Simulation summary

Calculations on CaRhSi (space group P4/nmm, No. 129) with GGA-PBEsol (remark: without LO-TO splitting) yield a highest Γ-point phonon frequency of 355 cm-1.

Calculations on Co5Pd (space group P-3m1) (at 15 GPa) with HSE06 (remark: doubtful: the run may have ended in a false, metastable or unconverged electronic or spin state; without LO-TO splitting) yield a highest Γ-point phonon frequency of 327 cm-1.

With r²SCAN+D3(BJ), we obtain for CO2 (space group Pnma, No. 62) (pressurized to 3 GPa) (remark: without LO-TO splitting) a highest Γ-point phonon frequency of 2433 cm-1. When CO2 (alpha-CO2 (cubic), Pa-3) is measured, the highest zone-centre phonon is 2344 cm⁻¹ (film, 65 K, infrared transmission spectroscopy).

With GGA-PBEsol, we obtain for CaLa2YRu (space group P4/mmm, No. 123) (remark: without LO-TO splitting) a highest Γ-point phonon frequency of 179 cm-1.